{"formula": "NbCoSi", "sg": "F-43m", "case": "+4.5% uniaxial strain along [111]", "xc": "r2SCAN meta-GGA", "mean atomic volume [Å³ per atom]": 15}
{"formula": "hexagonal lithium telluride (Li₂Te)", "sg": "P6₃/mmc, #194", "measured": "Li2Te (Fm-3m): volume 22.93 Å³/atom (diffraction)", "xc": "r2SCAN+D4", "mean atomic volume [Å³ per atom]": 23}
{"formula": "orthorhombic Zr₂Ni₃Pt₃", "sg": "Pmmm, #47", "xc": "r2SCAN meta-GGA", "mean atomic volume [Å³ per atom]": 15}
{"formula": "Mn4B6PoO12", "sg": "I-43m", "xc": "r2SCAN+U", "mean atomic volume [Å³ per atom]": 11}
{"formula": "orthorhombic Pd₅Ag₂Si₃", "sg": "Pmc2₁, #26", "xc": "r2SCAN meta-GGA", "mean atomic volume [Å³ per atom]": 15}
{"formula": "tetragonal Sr₃ZnN₂O", "sg": "P4/mmm, #123", "xc": "GGA-PBEsol", "mean atomic volume [Å³ per atom]": 18}
{"formula": "monoclinic Ce₂HoYN₄", "sg": "P2/m, #10", "xc": "r2SCAN meta-GGA", "mean atomic volume [Å³ per atom]": 15}
{"formula": "orthorhombic LiCuZnHfS₄", "sg": "P222, #16", "case": "+2% uniaxial strain along [010]", "xc": "HSE06 hybrid DFT", "mean atomic volume [Å³ per atom]": 21}
{"formula": "cubic boron arsenide", "sg": "F-43m, #216", "measured": "volume 13.63 Å³/atom (diffraction)", "xc": "HSE06+D3", "mean atomic volume [Å³ per atom]": 13}
{"formula": "SrAuZn2Si", "sg": "Fmm2", "xc": "GGA-PBEsol", "mean atomic volume [Å³ per atom]": 19}
{"formula": "tetragonal Ba₇Bi₂AsO₂", "sg": "I4/mmm, #139", "xc": "r2SCAN+rVV10", "mean atomic volume [Å³ per atom]": 34}
{"formula": "AcGeBO5", "sg": "P3121", "xc": "r2SCAN meta-GGA", "mean atomic volume [Å³ per atom]": 13}
{"formula": "orthorhombic MgIn₆Sn₅", "sg": "Cmmm, #65", "xc": "r2SCAN meta-GGA", "mean atomic volume [Å³ per atom]": 26}
{"formula": "Mg2CdZnSe4", "sg": "R3m", "xc": "rVV10", "mean atomic volume [Å³ per atom]": 22}
{"formula": "orthorhombic MgBi", "sg": "P2₁2₁2₁, #19", "xc": "r2SCAN+rVV10", "mean atomic volume [Å³ per atom]": 30}
{"formula": "cubic VCr₂", "sg": "Fd-3m, #227", "xc": "GGA-PBEsol", "mean atomic volume [Å³ per atom]": 12}